DFT results

r²SCAN predicts that SrLaCoRuSi2 in P-4m2 has a volume of 22.8 Å³ per atom.
r²SCAN+rVV10 shifted to the HSE06 gap predicts that Li2SrCdCl6 in C2/c has a refractive index at 589 nm (nearly perpendicular to the bc plane) of 1.70, a refractive index at 589 nm (along b) of 1.70 and a refractive index at 589 nm (at 5° from c) of 1.72.
r²SCAN+rVV10 predicts that GeSb4S7 in P-3m1 has a bulk modulus of 39 GPa.
AMSET without the carriers' screening of phonons (r²SCAN's bands fitted to HSE06's, with spin-orbit coupling) predicts that Sb2Se3 in C2/m (temperature: 600, bands: hse06, carriers: electrons, doping: 19) has a Seebeck coefficient with 10¹⁹ electrons per cm³ at 600 K by AMSET of -308 μV/K, a peak power factor with electrons at 600 K by AMSET of 21.3 μW/(cm K²), a peak power factor with electrons at 600 K by AMSET along the best axis of 35.9 μW/(cm K²), a ratio of the best axis's peak power factor with electrons at 600 K by AMSET to the worst axis's at that doping of 2.8 and a peak figure of merit with electrons at 600 K for an assumed lattice of 0.69.
r²SCAN with HSE06 band edges predicts that PtSi on Si(111), with segregated Bi (remark: this method failed its lab check) has an electron barrier of 0.58 eV and a hole barrier of 0.54 eV.
DD-RSH-CAM predicts that a V(Mg) center in Mg2Si2As3P in C2 (remark: further charges may be stable) has a transition level above valence band (-1/-2) of 0.93 eV and a transition level below conduction band (-1/-2) of 1.03 eV.
r²SCAN with spin–orbit coupling predicts that Sn2OF2 in C2/m has a valence spin splitting of 0.00 meV, a valence spin splitting coefficient α of 0.00 eV Å, a conduction spin splitting of 0.00 meV and a conduction spin splitting coefficient α of 0.00 eV Å.
r²SCAN predicts that LaNiZn in Pnma has a plasma frequency of 3.66 eV, a rms Fermi velocity of 3.81 ×10⁵ m/s, a resistivity times mean free path of 15.0 ×10⁻¹⁶ Ω m², a lowest plasma frequency of 2.74 eV, a highest plasma frequency of 4.42 eV and a resistivity times mean free path along best axis of 10.4 ×10⁻¹⁶ Ω m².
r²SCAN+D3(BJ) predicts that TaWNb2S8 in P3m1 has a density of 5.832 g/cm³, a mean distance to the nearest neighbour of 2.452 Å, a lattice constant a of 3.288 Å, a lattice constant c of 24.55 Å and a mean distance from the Nb site to its 6 nearest neighbours of 2.461 Å.
r²SCAN predicts that Sr2SiGeH12 in R-3m (+2.4% (0001) biaxial strain, out-of-plane dimension fixed) has an energy relative to the unstrained cell of 2.783 meV/atom and a mean in-plane stress, positive in tension of 2.047 GPa.
r²SCAN+rVV10 predicts that Cs2PdBrCl5 in I4mm has a field gradient Vzz (Cs) of -0.67 ×10²¹ V/m², a field gradient's asymmetry (Cs) of 0.83, a quadrupole coupling size (Cs) of 0.056 MHz, a highest NQR line (Cs) of 0.011 MHz, a field gradient Vzz (Br) of 60.5 ×10²¹ V/m² and a field gradient's asymmetry (Br) of 0.00.
PBEsol+DMFT gives Fe2InS2 in I4/mmm a largest lasting moment of a d shell in the paramagnet of 0.184 μB, a largest instantaneous moment of a d shell of 1.787 μB and a mass enhancement of the quasiparticles of 1.321.
r²SCAN gives Sr3Ir2Ge4 in C2/m a formation energy of -0.66 eV per atom.
BKS (force field) predicts that SiO2 in P6222 (+0.8% uniaxial strain along [0001]) has a volume of 13.8 Å³ per atom. In experiments on unstrained SiO2 (P6222), the volume is 13.23 Å³/atom (diffraction).
r²SCAN+rVV10 predicts that BaLa2Te3 in P-3m1 has a width of hyperbolic range of 0.19 eV and a mean interband ε2 from 800 to 2500 nm of 11.
r²SCAN+rVV10 gives non-crystalline ZnO-GeO2-In2O3 (molar ratio 66:30.9:3.1) (remark: a learned potential made the glass; this method failed its lab check; its conductivities tend to be low) a Allen-Feldman thermal conductivity (100 K) of 0.448 W/(m K), a Allen-Feldman thermal conductivity (150 K) of 0.571 W/(m K), a Allen-Feldman thermal conductivity (200 K) of 0.651 W/(m K), a Allen-Feldman thermal conductivity (250 K) of 0.704 W/(m K), a Allen-Feldman thermal conductivity (400 K) of 0.786 W/(m K) and a Allen-Feldman thermal conductivity (500 K) of 0.810 W/(m K).
r²SCAN gives CeGe2O6 in C2/c an electron density of states mass of 38 m_e, an effective density of conduction states at 300 K of 5.9e+21 per cm³, a distance to the next conduction band of 0.00 eV, a hole mass of 11 m_e, a hole density of states mass of 16 m_e and an effective density of valence states at 300 K of 1.6e+21 per cm³.
r²SCAN predicts that BaCu2GeS4 in P3121 (+1.6% (0001) biaxial strain, out-of-plane dimension fixed) (remark: without LO-TO splitting) has a highest zone-center phonon frequency of 376 cm⁻¹.
r²SCAN gives Ag2Zn9Ga in P4/mmm a width of hyperbolic range of 0.00 eV and a mean interband ε2 from 800 to 2500 nm of 62.
r²SCAN gives Mo2Ti3Mn in R-3m a volume of 15.2 Å³ per atom.
HSE gives the (001) surface of CsAuTeSe2 in C2/c (3.6 Å film) a surface electron affinity of 2.64 eV.
r²SCAN gives NaYSiS4 in P21 (T = 300 K) a median free path (heat carriers) of 8.8 nm, a median speed (heat carriers) of 2.3 km/s and a median lifetime (heat carriers) of 3.0 ps.
r²SCAN+rVV10 predicts that CuPdS6 in P-1 has a mean Bader charge (Cu) of 0.67 e, a mean Bader charge (Pd) of 0.42 e and a mean Bader charge (S) of -0.18 e.
r²SCAN gives Zr5AgSn3 in P63/mcm a mean Bader charge (Zr) of 1.12 e, a mean Bader charge (Ag) of -0.93 e and a mean Bader charge (Sn) of -1.57 e.
HSE06 with spin–orbit coupling gives electrons in LaBiF6 in Amm2 a Seebeck coefficient at 900 K (doping 1e+18 per cm³) of -731 μV/K, a Seebeck coefficient at 900 K (doping 1e+19 per cm³) of -533 μV/K, a Seebeck coefficient at 900 K (doping 1e+20 per cm³) of -336 μV/K and a Seebeck coefficient at 900 K (doping 1e+21 per cm³) of -155 μV/K.
r²SCAN+D3(BJ) gives Rb2HfI6 in R-3 a density of 4.842 g/cm³, a mean distance to the nearest neighbour of 3.042 Å, a lattice constant a of 8.195 Å, a lattice constant c of 19.65 Å and a mean distance from the Rb site to its 6 nearest neighbours of 3.891 Å.
sX-LDA gives BeSnSb2 in I-42d a calculated band gap of 0.37 eV.
HSE gives CaBiO3 in R3 an electronic permittivity of 5.36, a refractive index of 2.32, a birefringence of 0.007, a reflectance below the gap of 0.158 and an electronic polarisability of 10.6 Å³ per formula unit.
r²SCAN+rVV10 gives Na4La3CeS8 in R-3m (T = 300 K) a frequency below which heat is carried (50%) of 57 cm-1 and a frequency below which heat is carried (90%) of 107 cm-1.
r²SCAN gives Na3Cr3USe8 in R-3m a formation energy of -1.17 eV per atom.
GGA-PBEsol predicts that HfZrSb in C2/c has a bulk modulus of 121 GPa.
r²SCAN predicts that Mg2Pd4SnSb in R-3m has an elastic constant (C11) of 186 GPa, an elastic constant (C12) of 94.5 GPa, an elastic constant (C13) of 79.0 GPa, an elastic constant (C33) of 196 GPa, an elastic constant (C44) of 30.6 GPa and an elastic constant (C14) of -21.5 GPa.